Laboratory data

compound & method & unit cell volume [Å³] \\
\hline
YNi5 (CaCu5 type, P6/mmm, Z = 1) & experiment & 82.06 \\
Ce4Te3N2 (Pnma, 36 atoms per cell, single crystal, single-crystal X-ray diffraction) & experiment & 992.7 \\